First-principles data

Ir₂AgRu₄ (Imm2); DFT (PBEsol); ρ_calc: 15.22 g/cc; mean NN distance: 2.642 Å; unit-cell parameter a: 2.696 Å; unit cell dimension b: 3.792 Å; c-axis lattice parameter: 19.14 Å; mean distance d_avg of the 12 nearest atoms from the Ir site: 2.705 Å
Sr₄MgPd (C2/c); r2SCAN meta-GGA; magnitude of C_Q(Pd): 101 MHz; highest nuclear quadrupole resonance frequency of palladium: 27.9 MHz
MgZn₃S₂Se₂ (Pm); PET-MAD-S 1.6 (machine-learned potential); minimum optical phonon frequency ω_min at the Γ point (imaginary modes negative): 59.96 cm^-1
Mo₃Se₄Te₂ (P6̄m2); HSEsol; calculated energy gap: 0.92 eV
angelellite (Fe₄O₃(AsO₄)₂); HSE06 hybrid DFT; largest absolute integrated magnetization in any Fe atomic sphere: 3.99 μ_B [expt.: ordered moment = 3.34 μB (for Fe, neutron powder diffraction)]
NbIrS₄ (Pmn2₁), n-type conduction; r²SCAN + spin-orbit coupling (remark: The undoped crystal's own electrons and holes change the coefficient by 10 μV/K or more up to 10¹⁸ per cm³ at 300 K, up to 10¹⁹ at 600 K and up to 10²⁰ at 900 K, and the second set's often at heavier doping and lower temperature too. Those values hang on the gap, and on giving electrons and holes the same relaxation time. r2SCAN usually makes a gap too narrow. HSE06 gives these bands a gap of 0.85 eV); thermoelectric power at 900 K and a carrier density of 1e+18 cm⁻³: -155 μV K⁻¹; thermoelectric power at 900 K and a carrier density of 1e+19 cm⁻³: -174 μV K⁻¹; thermoelectric power at 900 K and a carrier density of 1e+20 cm⁻³: -257 μV K⁻¹; thermoelectric power at 900 K and a carrier density of 1e+21 cm⁻³: -134 μV K⁻¹
Hf₃AuN (Cmcm); r2SCAN meta-GGA; average QTAIM charge of Hf: 1.45 e; average QTAIM charge of Au: -2.31 e; average QTAIM charge of N: -2.04 e
TlAu₃O₆ (C2/m); r²SCAN+rVV10; NN Au–O separation: 1.97 Å; NN Tl–O separation: 2.31 Å
CdBeSe2 (Pmc21); r2SCAN meta-GGA; Frohlich constant for electrons: 0.501; electron polaron binding energy E_p: 17 meV; polaronic electron mass: 0.19 mₑ; α_h: 0.982; hole polaron stabilization energy: 34 meV; polaron-renormalised hole mass: 0.64 mₑ
Ta₂NiSe₇ (C2/m); HSE06 + spin-orbit coupling; largest principal value of the undoped σ/τ tensor at 300 K: 35 ×10¹⁸ per Ω m s; largest principal value of the undoped σ/τ tensor at 600 K: 40 ×10¹⁸ per Ω m s; largest principal value of the undoped σ/τ tensor at 900 K: 47 ×10¹⁸ per Ω m s; undoped electrical conductivity over relaxation time along the second principal axis at 300 K: 12 ×10¹⁸ per Ω m s; undoped electrical conductivity over relaxation time along the second principal axis at 600 K: 11 ×10¹⁸ per Ω m s; undoped electrical conductivity over relaxation time along the second principal axis at 900 K: 11 ×10¹⁸ per Ω m s
scheelite-type HfGeO₄; r²SCAN0; calculated minimum vertical gap between the valence and conduction bands: 7.74 eV; calculated band-gap energy (incl. SOC): 7.56 eV; ρ_calc: 8.59 g/cc; energy above the lowest-energy combination of other phases: -24 meV per atom
Zr4AlSn (I422); DFT (PBEsol); minimum optical phonon frequency ω_min at the Γ point (imaginary modes negative): 71.12 cm^-1; 300 K lattice-scattering resistivity in the basal plane: 46.91 uOhm cm; phonon-induced electrical resistivity in the c direction at 300 K: 37.77 uOhm cm; λ_e-ph: 0.404; electronic mean free path ℓ at 300 K: 3.943 nm
EuCoOS (P6₃mc), at 300 K; r2SCAN meta-GGA; Λ_median of heat-carrying phonons: 43 nm; thermal-conductivity-weighted median phonon group velocity: 2.2 km s⁻¹; median lifetime of heat-carrying phonons: 17 ps
MgSb₂F₈ (C2/m); r²SCAN+rVV10 (remark: has imaginary modes); most imaginary phonon frequency: -38 cm^-1; frequency of the highest phonon mode: 656 cm^-1; highest zone-center longitudinal optical phonon frequency: 656 cm^-1
Au₃Ag (I4/mmm); r2SCAN meta-GGA; elastic stiffness constant C13: 129.9 GPa; elastic stiffness constant C33: 159.9 GPa; elastic stiffness constant C44: 35.13 GPa; Poisson's ratio from the Hill-averaged bulk and shear moduli: 0.416; longitudinal sound velocity v_l (polycrystalline): 3.224 km s⁻¹; shear sound speed (polycrystalline): 1.221 km s⁻¹
Ca₂AuSi₂ (C2/m); r2SCAN meta-GGA; E_f: -0.69 eV per atom
Ba₄LaIr₃O₁₂ (C2/m); r2SCAN meta-GGA; bulk elastic modulus: 112 GPa
amorphous Ti67Nb27Ta6 oxide; r²SCAN+rVV10 (remark: a learned potential made the glass; this method failed its lab check; its conductivities tend to be low); Allen–Feldman thermal conductivity κ_AF at 300 K: 1.00 W m⁻¹ K⁻¹; thermal diffusivity κ/(ρc) at 300 K: 0.410 mm²/s
warwickite MgScO(BO₃), p-type carriers; r²SCAN + spin-orbit coupling; thermoelectric power at 300 K and a carrier density of 1e+18 cm⁻³: 700 μV K⁻¹; thermoelectric power at 300 K and a carrier density of 1e+19 cm⁻³: 502 μV K⁻¹; thermoelectric power at 300 K and a carrier density of 1e+20 cm⁻³: 305 μV K⁻¹; thermoelectric power at 300 K and a carrier density of 1e+21 cm⁻³: 117 μV K⁻¹
YScNiRu (P4mm); r2SCAN meta-GGA; N(E_F): 0.36 per eV per atom
LiPb₂B₅O₁₀ (P2₁/m); HSE06 hybrid DFT; calculated minimum vertical gap between the valence and conduction bands: 5.12 eV; calculated band-gap energy (incl. SOC): 4.45 eV; calculated spin-orbit-corrected direct band-gap energy: 4.78 eV
vacancy-ordered double perovskite Rb₂TiCl₆ (Fm3̄m), at 300 K; r²SCAN+rVV10; upper cut-off frequency enclosing 50% of the integrated spectral thermal conductivity κ(ω): 35 cm^-1; upper cut-off frequency enclosing 90% of the integrated spectral thermal conductivity κ(ω): 320 cm^-1
C10H10Br2Cu2N2 (P-1); r²SCAN+rVV10; hull distance: 198 meV per atom; cohesion energy: 4.77 eV per atom; ρ_calc: 2.69 g/cc
HfZrO₄ (Pc), Si-Si pair (Si_Hf–Si_Hf), an ordered alloy; HSE06 hybrid DFT (remark: some electrons of Si_Hf–Si_Hf(-2) may be the host's own); metastable trap level E_t − E_v (-1/-2): 4.38 eV; metastable trap depth E_c − E_t (-1/-2): 1.21 eV
Nb₂Ni₃Si (R3̄m), neutral Si antisite on the Ni site, 24-atom cell, from the pure elements; DFT (PBEsol); E_form: -1.34 eV
MoGa (P4/nmm); r2SCAN meta-GGA; color coordinate L*: 77; a* (CIELAB colour): 2; color parameter b*: -5; CIELAB chroma C*: 5
V₃Si(110)/BAsO₄(100); r²SCAN+rVV10; minimum interfacial distance: 1.83 Å; potential step due to the interface dipole: -2.50 eV
ZrV₃S₆ (P6₃22); r2SCAN meta-GGA; Zr 4d PDOS at E_F (states/eV/Zr atom): 0.89; V 3d PDOS at E_F (states/eV/V atom): 0.79; S 3p PDOS at E_F (states/eV/S atom): 0.079
Zr₂InN(0001)/SrWO₄(101); r²SCAN+rVV10; minimum interfacial distance: 2.09 Å; potential step due to the interface dipole: 2.36 eV
rock-salt YSb (Fm-3m); vdW-DF3-opt2; elastic stiffness constant C11: 167 GPa
SrB₂H₆ (R3m); r²SCAN+rVV10; in-plane (ab) electron effective mass: 1.4 mₑ; electron effective mass along c: 3.6 mₑ
HfZrCN (P4mm), Sn on the Zr site (next to 2 C and 4 N), 1 in 12; MS-B86bl; D(E) averaged from about 0.4 eV below to about 0.4 eV above E_F: 0.228 states/eV per atom